DFT results

[HSE06 hybrid DFT] ITl (P6₃/mmc): calculated energy gap = 2.2 eV [measured: ITl (Cmcm): band gap = 2.79 eV]
[SevenNet-0+D3(BJ) (machine-learned potential)] MoS₄W (P6̄m2), at 0.5 GPa: lowest optical phonon frequency at Γ (imaginary shown as negative) = 29.95 1/cm
[HSE06 hybrid DFT] CrVO4-type InO₄P (Cmcm): HSE06 bulk modulus = 99 GPa, shear modulus (HSE06) = 57 GPa, Young's modulus E from the HSE06 hybrid functional = 144 GPa [measured: bulk modulus = 97 GPa (powder, synchrotron XRD in a diamond anvil cell)]
[PBE0@PBE] LiNZn (F4̄3m), -1.5% biaxial strain in the (111) plane: calculated lowest direct bandgap = 2.634 eV [measured: unstrained LiNZn (F-43m): band gap = 1.98 eV (photoacoustic spectroscopy)]